{"formula": "Al3B5C", "sg": "Amm2", "case": "(001)-plane biaxial strain: -3%", "xc": "DFT-LDA", "near-Fermi-level density of states (DOS, window half-width ≈ 0.2 eV) [states/eV per atom]": 0.163}
{"formula": "Nb2Mo", "sg": "P-3m1", "xc": "GGA-PBE", "near-Fermi-level density of states (DOS, window half-width ≈ 0.2 eV) [states/eV per atom]": 0.910, "avg. Fermi velocity vF [10⁵ m/s]": 5.187}
{"formula": "TaVN", "sg": "P4/nmm", "xc": "GGA-PBEsol", "near-Fermi-level density of states (DOS, window half-width ≈ 0.2 eV) [states/eV per atom]": 0.459, "VRH shear modulus G [GPa]": 168.5, "E_Hill [GPa]": 426.2, "elastic stiffness constant C11 [GPa]": 543.6, "elastic stiffness constant C12 [GPa]": 236.4, "elastic stiffness constant C13 [GPa]": 165.1}
{"formula": "hexagonal close-packed Ag", "case": "at p = 3 GPa", "xc": "SCC-DFTB (tight binding)", "near-Fermi-level density of states (DOS, window half-width ≈ 0.2 eV) [states/eV per atom]": 0.337, "avg. Fermi velocity vF [10⁵ m/s]": 11.54}
{"formula": "TaMoCAs", "sg": "P3m1", "xc": "r²SCAN", "near-Fermi-level density of states (DOS, window half-width ≈ 0.2 eV) [states/eV per atom]": 0.355, "avg. Fermi velocity vF [10⁵ m/s]": 3.018}
{"formula": "Ti4CN2", "sg": "I4/mmm", "case": "lattice fixed to that of Hf4CN2", "xc": "optB88-vdW", "near-Fermi-level density of states (DOS, window half-width ≈ 0.2 eV) [states/eV per atom]": 0.772}
{"formula": "hcp Ni", "sg": "P6_3/mmc", "xc": "DFT-LDA", "near-Fermi-level density of states (DOS, window half-width ≈ 0.2 eV) [states/eV per atom]": 1.959, "avg. Fermi velocity vF [10⁵ m/s]": 1.990, "spin polarization near the Fermi level [%]": -80.86, "largest atomic spin magnetic moment [μ_B]": 0.559, "experiment": "Ni (Fm-3m): ordered moment 0.6 μB (for Ni, reduced to saturation at 0 K)"}
{"formula": "ZrRuNiSi2", "sg": "I-4m2", "xc": "WC", "near-Fermi-level density of states (DOS, window half-width ≈ 0.2 eV) [states/eV per atom]": 0.470}
{"formula": "antiperovskite Sc3InN", "sg": "Pm-3m", "xc": "GGA-PBEsol", "near-Fermi-level density of states (DOS, window half-width ≈ 0.2 eV) [states/eV per atom]": 0.459, "free-carrier plasma energy averaged over all directions [eV]": 2.965, "ρ × λ (directional average) [10⁻¹⁶ Ω m²]": 19.87}
{"formula": "TiC", "sg": "Fm-3m", "case": "on the lattice of ZrC", "xc": "GGA-PBE", "near-Fermi-level density of states (DOS, window half-width ≈ 0.2 eV) [states/eV per atom]": 0.182, "avg. Fermi velocity vF [10⁵ m/s]": 5.241}
{"formula": "CrB-type VB", "xc": "LDA (VWN)", "near-Fermi-level density of states (DOS, window half-width ≈ 0.2 eV) [states/eV per atom]": 0.301, "avg. Fermi velocity vF [10⁵ m/s]": 3.898}
{"formula": "HfF2", "sg": "I4/mmm", "xc": "DFT-LDA", "near-Fermi-level density of states (DOS, window half-width ≈ 0.2 eV) [states/eV per atom]": 0.554, "avg. Fermi velocity vF [10⁵ m/s]": 3.675, "free-carrier plasma energy averaged over all directions [eV]": 4.426, "basal-plane Drude plasma energy ħω_p [eV]": 3.092, "c-axis Drude plasma frequency [eV]": 6.295, "ρ × λ (directional average) [10⁻¹⁶ Ω m²]": 10.76}